First-principles data

According to r²SCAN+rVV10, benitoite-type BaO9Si3Ti has an isotropic shear modulus of 61.4 GPa, a polycrystalline Young's modulus E of 158 GPa, an effective isotropic Poisson ratio of 0.287, a single-crystal elastic constant C11 of 200 GPa, a single-crystal elastic constant C12 of 72.0 GPa and a single-crystal elastic constant C13 of 87.2 GPa. At the BEEF-vdW level, Cr3C2 (Pnma) shows an isotropic shear modulus of 170 GPa, a polycrystalline Young's modulus E of 433 GPa, an effective isotropic Poisson ratio of 0.271, a single-crystal elastic constant C11 of 480 GPa, a single-crystal elastic constant C12 of 216 GPa and a single-crystal elastic constant C13 of 226 GPa. Experiment gives it a shear modulus of 182 GPa (polycrystal, ultrasonic interferometry), a Young's modulus of 373 GPa (orthorhombic, ceramic) and a Poisson's ratio of 0.28. According to vdW-DF2, CsCl-type AgLa has an isotropic shear modulus of 13.7 GPa, a polycrystalline Young's modulus E of 37.4 GPa, an effective isotropic Poisson ratio of 0.362, a single-crystal elastic constant C11 of 58.2 GPa, a single-crystal elastic constant C12 of 38.9 GPa and a single-crystal elastic constant C13 of 38.9 GPa. As measured, it has a C11 of 60.3 GPa (270 K, elastic constant measurement) and a C12 of 43.2 GPa (270 K, elastic constant measurement). At the r²SCAN0 level, YAB (YAB) shows an isotropic shear modulus of 96.0 GPa, a polycrystalline Young's modulus E of 251 GPa, an effective isotropic Poisson ratio of 0.307, a single-crystal elastic constant C11 of 438 GPa, a single-crystal elastic constant C12 of 226 GPa and a single-crystal elastic constant C13 of 104 GPa. Experiment gives it a C11 of 404.7 GPa (295 K, ultrasonic pulse-echo), a C12 of 211.4 GPa (295 K, ultrasonic pulse-echo) and a C13 of 97.5 GPa (295 K, ultrasonic pulse-echo). According to AM05, CaWO4 (I41/a) has an isotropic shear modulus of 31.7 GPa, a polycrystalline Young's modulus E of 83.5 GPa, an effective isotropic Poisson ratio of 0.316, a single-crystal elastic constant C11 of 136 GPa, a single-crystal elastic constant C12 of 59.1 GPa and a single-crystal elastic constant C13 of 43.6 GPa. Experimentally, it has a shear modulus of 37.41 GPa (tetragonal, 293 K, Hill average of single-crystal elastic constants), a Young's modulus of 96 GPa, a Poisson's ratio of 0.29, a C11 of 150.6 GPa (4.2 K, ultrasound velocities), a C12 of 55.4 GPa (single crystal, 293 K) and a C13 of 56.17 GPa (300 K, ultrasound velocities). According to rVV10, monoclinic Al3H3Mn2O14Si3 (P2_1/m, No. 11) has an isotropic shear modulus of 74.3 GPa, a polycrystalline Young's modulus E of 188 GPa, an effective isotropic Poisson ratio of 0.266, a single-crystal elastic constant C11 of 212 GPa, a single-crystal elastic constant C12 of 87.8 GPa and a single-crystal elastic constant C13 of 83.0 GPa. At the r2SCAN level, Al2W3O12 (Pbcn) shows an isotropic shear modulus of 42.1 GPa, a polycrystalline Young's modulus E of 100 GPa, an effective isotropic Poisson ratio of 0.191, a single-crystal elastic constant C11 of 87.3 GPa, a single-crystal elastic constant C12 of 16.4 GPa and a single-crystal elastic constant C13 of 12.2 GPa. At the r2SCAN level, hexagonal rhenium tetraboride (ReB4) (P6_3/mmc, No. 194) shows an isotropic shear modulus of 241 GPa, a polycrystalline Young's modulus E of 579 GPa, an effective isotropic Poisson ratio of 0.200, a single-crystal elastic constant C11 of 600 GPa, a single-crystal elastic constant C12 of 123 GPa and a single-crystal elastic constant C13 of 120 GPa. At the vdW-DF2 level, magnesium aluminate spinel (Fd-3m, No. 227) shows an isotropic shear modulus of 100 GPa, a polycrystalline Young's modulus E of 252 GPa, an effective isotropic Poisson ratio of 0.258, a single-crystal elastic constant C11 of 251 GPa, a single-crystal elastic constant C12 of 134 GPa and a single-crystal elastic constant C13 of 134 GPa. Experiment gives it a shear modulus of 110 GPa (spinel, 298 K), a Young's modulus of 280 GPa (ceramic, 298 K, extrapolated to zero porosity), a Poisson's ratio of 0.27 (294 K, impulse excitation of vibration), a C11 of 282 GPa (single crystal) and a C12 of 157 GPa (single crystal, 295 K, Brillouin scattering). At the revTPSS level, α-tungsten monoboride shows an isotropic shear modulus of 223 GPa, a polycrystalline Young's modulus E of 557 GPa, an effective isotropic Poisson ratio of 0.247, a single-crystal elastic constant C11 of 599 GPa, a single-crystal elastic constant C12 of 254 GPa and a single-crystal elastic constant C13 of 244 GPa. In the lab, WB (β, orthorhombic Bf CrB-type, Cmcm) shows a Young's modulus of 608 GPa. According to r²SCAN+D4, rhombohedral bismuth has an isotropic shear modulus of 15.9 GPa, a polycrystalline Young's modulus E of 40.9 GPa, an effective isotropic Poisson ratio of 0.289, a single-crystal elastic constant C11 of 77.4 GPa, a single-crystal elastic constant C12 of 24.8 GPa and a single-crystal elastic constant C13 of 22.1 GPa. When it is measured, the shear modulus is 12 GPa, the Young's modulus is 31.38 GPa, the Poisson's ratio is 0.33 (293 K, isotropic solid), the C11 is 63.7 GPa (single crystal, 295 K), the C12 is 24.7 GPa (single crystal, 300 K) and the C13 is 24.4 GPa (295 K, quoted from Pace et al.). According to AM05, orthorhombic perovskite lanthanum gallate has an isotropic shear modulus of 81.1 GPa, a polycrystalline Young's modulus E of 210 GPa, an effective isotropic Poisson ratio of 0.293, a single-crystal elastic constant C11 of 249 GPa, a single-crystal elastic constant C12 of 106 GPa and a single-crystal elastic constant C13 of 113 GPa. According to PBE+D3, eskolaite (chromia) has an isotropic shear modulus of 99.6 GPa, a polycrystalline Young's modulus E of 259 GPa, an effective isotropic Poisson ratio of 0.299, a single-crystal elastic constant C11 of 312 GPa, a single-crystal elastic constant C12 of 135 GPa and a single-crystal elastic constant C13 of 178 GPa. As measured, it has a shear modulus of 130 GPa (α-alumina structure, polycrystal, 300 K), a Young's modulus of 276 GPa (possibly elevated), a Poisson's ratio of 0.276 (α-Al2O3 type (trigonal), single crystal, 293 K, Hill average, ultrasonic pulse), a C11 of 374 GPa (eskolaite, 298 K), a C12 of 148 GPa (eskolaite, 298 K) and a C13 of 175 GPa (eskolaite, 298 K). At the PBE level, chalcopyrite copper gallium diselenide shows an isotropic shear modulus of 28.8 GPa, a polycrystalline Young's modulus E of 74.5 GPa, an effective isotropic Poisson ratio of 0.294, a single-crystal elastic constant C11 of 84.4 GPa, a single-crystal elastic constant C12 of 48.0 GPa and a single-crystal elastic constant C13 of 48.1 GPa.